AgAu$_{2}$I$_{3}$ (C222$_{1}$) / r²SCAN+rVV10 / density ρ 7.43 g/cm³ / atomisation energy per atom 2.58 eV/atom
SbOBr (Ama2) / HSE06 / calculated smallest direct band-gap energy E$_{g}$,dir 2.85 eV
K$_{2}$TlVS$_{4}$ (I$\bar{4}$2m) / DD-r²SCANH with spin-orbit coupling / difference between the lowest direct and fundamental band gaps (E$_{dir}$ − E$_{g}$) in DD-r2SCANH 0.08 eV
Zr2CoP (P21/m) / r²SCAN / density ρ 6.80 g/cm³ / E$_{compound}$ − E$_{competing}$ phases 14 meV per atom / atomisation energy per atom 5.83 eV/atom / total DOS at the Fermi energy 0.72 per eV per atom
CuTa$_{3}$Se$_{6}$ (Cmc2$_{1}$) / r²SCAN / density ρ 8.36 g/cm³ / E$_{compound}$ − E$_{competing}$ phases 5 meV per atom / atomisation energy per atom 5.13 eV/atom / total DOS at the Fermi energy 0.51 per eV per atom
ZrNi$_{4}$Si$_{2}$ (P4$_{2}$/mnm) / r²SCAN / formation energy -0.67 eV/atom
hexagonal niobium diboride, -1% [11$\bar{2}$0] uniaxial strain / PET-MAD-S 1.6 (machine-learned potential) / E$_{strained}$ − E$_{unstrained}$ 1.135 meV per atom / uniaxial normal stress (compression negative) -3.855 GPa
B2 LiTl, wavelength: 532, thickness: 10 / r²SCAN / CIE b* 1 / chroma C* 1 / solar-weighted absorptance of a planar surface 8 % / visible light transmission (VLT) at 10 nm film thickness 37 % / width of the energy window where the principal components of Re ε differ in sign 0.00 eV / ΔR between polarizations at 532 nm 0 points
CaPd2Ge2 (I4/mmm), wavelength: 633, thickness: 10 / PBEsol / CIE b* 13 / chroma C* 15 / solar-weighted absorptance of a planar surface 39 % / visible light transmission (VLT) at 10 nm film thickness 49 % / width of the energy window where the principal components of Re ε differ in sign 0.00 eV / ΔR between polarizations at 633 nm 19 points
CaF2-type PtGa$_{2}$ / PBE / N(E) within ~0.2 eV of E$_{F}$ 0.417 states/eV per atom / ⟨v$_{F}$⟩ 9.780 10⁵ m/s / arithmetic mean of the Voigt and Reuss shear moduli 21.64 GPa / Young's modulus (Voigt–Reuss–Hill average) 60.90 GPa / C$_{11}$ 130.2 GPa / C$_{12}$ 98.95 GPa
SrSiH2 (Pnma) / r²SCAN / density ρ 3.10 g/cm³ / E$_{compound}$ − E$_{competing}$ phases 59 meV per atom / atomisation energy per atom 3.22 eV/atom
BaTl$_{2}$ (P6$_{3}$/mmc) / r²SCAN+rVV10 / mean atomic volume 33.6 Å³ per atom
Sr2PdPtP2 (Imm2) / r²SCAN / density ρ 6.91 g/cm³ / E$_{compound}$ − E$_{competing}$ phases 20 meV per atom / atomisation energy per atom 4.53 eV/atom / total DOS at the Fermi energy 0.41 per eV per atom
LuMn$_{2}$Si$_{2}$ (I4/mmm) / PBE / site magnetic moment (max.) 1.88 μ_B / magnetization 0.00 T / magnitude of the spin polarization at the Fermi level 0.0 % / magnetic energy difference ΔE = E$_{other}$ − E$_{FM}$ (lowest-energy other order) -12 meV per magnetic atom
LuRhIn$_{5}$ (P4/mmm) / PBEsol / ρ(300 K) for 8 nm × 8 nm wire 28.0 uOhm cm
BiTeCl (P63mc) / LDA (remark: doubtful: it includes the strain energy of another functional's geometry) / formation energy -0.64 eV/atom [experimental value: formation enthalpy = -165.2 kJ/mol (298 K, from decomposition vapour pressure data)]